{"compound": "Cl5 Cs2 Mo1 S1", "space_group": "I4mm, tetragonal", "method": "r2SCAN+U+rVV10 shifted to the HSE06 gap", "computed onset energy in excess of the band gap E_g [eV]": 0.14, "direct absorption onset at α = 10 μm⁻¹ [eV]": 2.71, "coefficient of direct absorption for 589 nm light [per μm]": 0.00, "theoretical maximum power conversion efficiency of a 0.5 μm thick solar cell from direct absorption [%]": 14.7}
{"compound": "cubic Rb2S(110) on a triclinic Te3SeO8(001) substrate", "method": "r2SCAN+rVV10 with HSE06 band edges", "ΔE_v (film relative to the substrate) [eV]": 1.46, "ΔE_c (film relative to the substrate) [eV]": 0.50}
{"compound": "ScPd3 contact on GaP(100)", "method": "r2SCAN with HSE06 band edges", "remark": "this method failed its lab check", "electron injection barrier [eV]": 0.99, "hole injection barrier [eV]": 1.24}
{"compound": "Co1 Sn3 (100) surface", "space_group": "Cmce, orthorhombic", "system": "top layer 2 Sn, then Co", "method": "r²SCAN", "mean in-plane tensile surface stress [N/m]": 0.2}
{"compound": "YNi4Ge2", "space_group": "P42/mnm", "method": "r²SCAN", "magnetization M [Bohr magnetons per atom]": 0.00}
{"compound": "F3 Fr1 K2", "space_group": "P-3m1, trigonal", "system": "-1.2% [0001] uniaxial strain", "method": "LAK", "computed VBM–CBM gap [eV]": 5.88}
{"compound": "Ca1 Ga6 Pt1", "space_group": "P4/mmm, tetragonal", "system": "-1% biaxial strain parallel to (001)", "method": "PET-OMAD-S (machine-learned potential)", "cell volume per atom [Å3/atom]": 18.5}
{"compound": "Se5 Sn6", "space_group": "C2/m, monoclinic", "system": "using the Pb6Se5 cell parameters", "method": "GGA-PBEsol", "density of states N(E) averaged over approximately E_F ± 0.4 eV [states/eV per atom]": 0.351}
{"compound": "La1 Si4 Sr1", "space_group": "I-4m2, tetragonal", "method": "r²SCAN", "cell parameter a [Å]": 4.449, "lattice parameter c [Å]": 13.59, "density ρ [g/cm^3]": 4.185, "mean nearest-neighbour distance [Å]": 2.600, "shortest interatomic distance d_min [Å]": 2.292}
{"compound": "Mn3Sn", "space_group": "P63/mmc", "method": "BLYP", "cell volume per atom [Å3/atom]": 15.4, "experiment": "volume = 15.77 Å³/atom (diffraction)"}
{"compound": "Ag1 Na1 Se1", "space_group": "Pnma, orthorhombic", "method": "r²SCAN", "hole effective mass along the b axis [m0]": 0.22, "m_h* along c [m0]": 1.6, "a-axis hole effective mass [m0]": 3.8}
{"compound": "molybdenite (MoS2)", "space_group": "P63/mmc, hexagonal", "system": "ruthenium atom occupying a molybdenum lattice site", "method": "HSE", "donor level (+1/0) above E_v [eV]": 0.37, "donor level (+1/0) below E_c [eV]": 1.09, "acceptor level (0/-1) above E_v [eV]": 1.26, "acceptor level (0/-1) below E_c [eV]": 0.20}
{"compound": "S1 Se1 Sr4 Te2", "space_group": "P2/m, monoclinic", "method": "HSE", "ion-clamped dielectric constant": 4.93, "index of refraction": 2.22, "birefringence δ": 0.011, "below-gap reflectance": 0.144, "α_el [Å³ per formula unit]": 35.4}
{"compound": "Fe1 S6 Se9 Zn14", "space_group": "P1, triclinic", "method": "TASK", "largest single-site spin moment (m_max) [Bohr magnetons]": 3.577}
{"compound": "B2BrI5", "space_group": "Pm", "system": "at 8 GPa", "method": "HSE06+D3", "computed VBM–CBM gap [eV]": 2.48}
{"compound": "Hg4BeTe5", "space_group": "I-4", "method": "r2SCAN+rVV10", "density ρ [g/cm^3]": 7.58, "energy relative to competing phases [meV/atom]": 10, "cohesive energy [eV/atom]": 2.13}
{"compound": "C38H52N2S2", "space_group": "P-1, triclinic", "method": "r2SCAN+D3(BJ)", "remark": "doubtful: the cell isn't fully relaxed", "cell volume per atom [Å3/atom]": 8.5, "experiment": "volume = 8.95 Å³/atom (100 K, diffraction)"}
{"compound": "Al3 Co3 Si4", "space_group": "Im-3m, cubic", "method": "r2SCAN with the coupling to phonons", "r2SCAN electronic specific heat coefficient γ, including any spin-orbit correction [mJ/(mol K²)]": 7.45}
{"compound": "I41md TaP(001) on I4/mmm In(001)", "method": "r2SCAN+rVV10", "smallest cross-interface atomic separation [Å]": 3.00}
{"compound": "In1 N4 Ta1 Zn2", "space_group": "Pmn21, orthorhombic", "system": "at T = 600 K", "method": "r²SCAN", "cubic anharmonicity of the forces at classical thermal amplitudes as a percentage of the harmonic term": 23, "percentage contribution of four-phonon processes to the scattering of heat-carrying phonons": 14, "tunnelling contribution as a percentage of thermal conductivity": 2}
{"compound": "Cu0.625Zn0.375WO4", "space_group": "P2/c, monoclinic", "system": "random alloy", "method": "r²SCAN", "remark": "The cell didn't keep the structure that is given, since it was strained by 5%, so its values are those of a distorted form", "mean Zn–O bond distance in the given structure [Å]": 2.13, "mean Cu–O bond distance in the given structure [Å]": 2.10}
{"compound": "Bi2 Cs2 In1 Rb1", "space_group": "Ibam, orthorhombic", "method": "r2SCAN+rVV10", "CBM effective mass [m0]": 0.13}
{"compound": "Am1 F1 Mo2 O7", "space_group": "P2/c, monoclinic", "method": "r²SCAN", "computed VBM–CBM gap [eV]": 0.63}
{"compound": "Ag1 Cs7 Pb8", "space_group": "Pa-3, cubic", "method": "r2SCAN+rVV10", "density ρ [g/cm^3]": 5.95, "energy relative to competing phases [meV/atom]": 30, "cohesive energy [eV/atom]": 2.42}
{"compound": "Cd1 S4 Sb2", "space_group": "C2/m, monoclinic", "method": "PET-OMat-S+D3(BJ) (machine-learned potential)", "bulk elastic modulus [GPa]": 28}
{"compound": "Cd3 Se2 Te2 Zn1", "space_group": "R3m, rhombohedral", "method": "LDA", "remark": "without LO-TO splitting", "highest-frequency Γ mode without LO–TO splitting [cm-1]": 212}
{"compound": "Ni1 Sn6 V2", "space_group": "I4/mcm, tetragonal", "system": "double counting: fixed, bands: pbesol, kelvin: 600", "method": "PBEsol+DMFT at 600 K with a fixed double counting", "magnetic-ion PDOS normalized to the total DOS at the poorer DMFT gap edge (0 when the gap is absent or determined by a wide band) [%]": 0.00}
{"compound": "Ba1 Mo1 O4", "space_group": "Pnma, orthorhombic", "method": "r²SCAN", "ΔE(VB1–VB2) [eV]": 0.00}
{"compound": "Sr2MgAs2", "space_group": "Cmc21", "method": "r2SCAN and r2SCAN+rVV10", "highest polar longitudinal optical phonon frequency [cm-1]": 308}
{"compound": "Hf1 Ir1 Ru1 Zn1", "space_group": "Pmmm, orthorhombic", "method": "r²SCAN", "computed VBM–CBM gap [eV]": 0.00}
{"compound": "Nb4FeNi", "space_group": "P4/mcc", "method": "r²SCAN", "mean Bader basin volume V_Bader of Nb [Å3]": 16.3, "mean Bader basin volume V_Bader of Fe [Å3]": 14.6, "mean Bader basin volume V_Bader of Ni [Å3]": 14.5}
{"compound": "Na8 O14 Ti5", "space_group": "P-1, triclinic", "method": "r²SCAN", "cell volume per atom [Å3/atom]": 11.6}